Reported measurements

When NiSbS (ullmannite, P213, 12 atoms per cell) is measured, the cell volume V is 203.4 Å³.
Researchers measured K3V3P4H2O17 (Pnna, 116 atoms per cell, 297 K, diffraction) and found that its cell volume V is 1459 Å³.